- 1T-hafnium(IV) sulfide (P$\bar{3}$m1), 2D sheet, layer count 3: PBE+D3(BJ) cleavage energy E$_{cl}$ 0.41 J/m²
- BN (F-43m), at 6 GPa: PBEsol elastic stiffness constant C$_{44}$ 472.6 GPa, Poisson's ratio (Hill) 0.131, longitudinal sound speed in the polycrystalline material 16.23 km s⁻¹, aggregate shear-wave velocity V$_S$ 10.57 km s⁻¹, elastic Debye temperature θ$_D$ 1923 K; vs experiment: BN (F-43m) at ambient pressure: C44 = 480 GPa; BN (cubic, F-43m) at ambient pressure: Poisson's ratio = 0.12; BN (zinc blende, F-43m) at ambient pressure: longitudinal speed of sound = 16000 m/s (orientational average, inelastic X-ray scattering), transverse speed of sound = 11200 m/s (orientational average, inelastic X-ray scattering); BN (zincblende, F-43m) at ambient pressure: Debye temperature = 1700 K (derived from infrared spectrum, infrared spectroscopy)
- KCu$_3$O$_4$ (P4/mmm): r²SCAN+rVV10 mass density 4.42 g/cm3
- Ru$_2$RhPt (P4mm): PBEsol elastic stiffness constant C$_{13}$ 217.0 GPa, elastic stiffness constant C$_{33}$ 502.2 GPa, elastic stiffness constant C$_{44}$ 200.0 GPa, direction-averaged Drude plasma frequency 8.156 eV, bare in-plane plasma frequency ω$_p$,ab 8.704 eV, ħω_p,c 6.929 eV
- Zn$_5$Al (P6$_3$/mmc): PBEsol mass density 6.76 g/cm3, DOS(E$_F$) 0.29 per eV per atom
- NaAcSb$_2$ (P2$_1$/m): r²SCAN+rVV10 mass density 6.52 g/cm3, energy relative to competing phases 22 meV/atom, cohesive energy E$_c$ 3.59 eV/atom, DOS(E$_F$) 0.10 per eV per atom
- MnRh$_3$Ti$_2$Te$_3$ (Imm2): r2SCAN mass density 7.96 g/cm3, energy relative to competing phases 53 meV/atom, cohesive energy E$_c$ 4.64 eV/atom, DOS(E$_F$) 0.63 per eV per atom
- Ca3ZnS3Br2 (P3m1): r2SCAN magnetization M 0.00 Bohr magnetons per atom
- Pt$_3$Al$_7$ (Im$\bar{3}$m): PBEsol (remark: doubtful: the k-mesh, or the interpolation on it, may be too coarse) DOS near E$_F$ (about ±0.4 eV) 0.252 states/eV per atom
- Ba$_2$Sn$_3$O$_8$ (C2/m), temperature: 300: Boltzmann equation in PET-MAD, on a structure that the potential relaxed and DFT didn't average phonon thermal conductivity at 300 K from Boltzmann transport with an ML potential 6.30 W/(m·K), maximum directional lattice thermal conductivity κ$_{lat}$ at T = 300 K (BTE with MLIP force constants) 7.48 W/(m·K), lowest directional lattice thermal conductivity at 300 K from the Boltzmann transport equation with a machine-learning interatomic potential 5.38 W/(m·K), lattice thermal conductivity anisotropy ratio κ$_{max}$/κ$_{min}$ at 300 K (BTE, machine-learned potential) 1.39, Tr(κ$_L$)/3 of the isotope-pure crystal at 300 K from the phonon Boltzmann equation with an ML interatomic potential 6.36 W/(m·K), mean relative phonon linewidth at 300 K (BTE, machine-learning potential) 1.8 %
- Cs$_3$P$_{11}$ (R32): HSE06 calculated band gap 2.63 eV
- FePS (P2$_1$/c): r2SCAN four-phonon scattering rate of heat-carrying phonons normalized to their total rate at 300 K (Boltzmann equation, r2SCAN functional) 5 %
- PbBr6 (I4/mmm): r2SCAN calculated min. direct gap 0.79 eV
- rocksalt titanium(IV) carbide (Fm$\bar{3}$m): LDA DOS near E$_F$ (about ±0.4 eV) 0.162 states/eV per atom
- Ag$_3$TeBr (Cc): r²SCAN with spin-orbit coupling fraction of the CBM spin texture along a single axis (r2SCAN) 55 %, valley splitting Δ$_v$ of the valence band edge at the r²SCAN level 0.000 meV
- strontium bromoiodide (Pnma): a symmetry test for piezoelectricity max. harvester FoM e$_{31}$,f²/ε 0.0 GPa, hydrostatic piezoelectric charge coefficient 0.0 pC/N, maximum shear piezoelectric coefficient 0.0 pC/N, maximum thickness-shear electromechanical coupling coefficient k² 0.0 %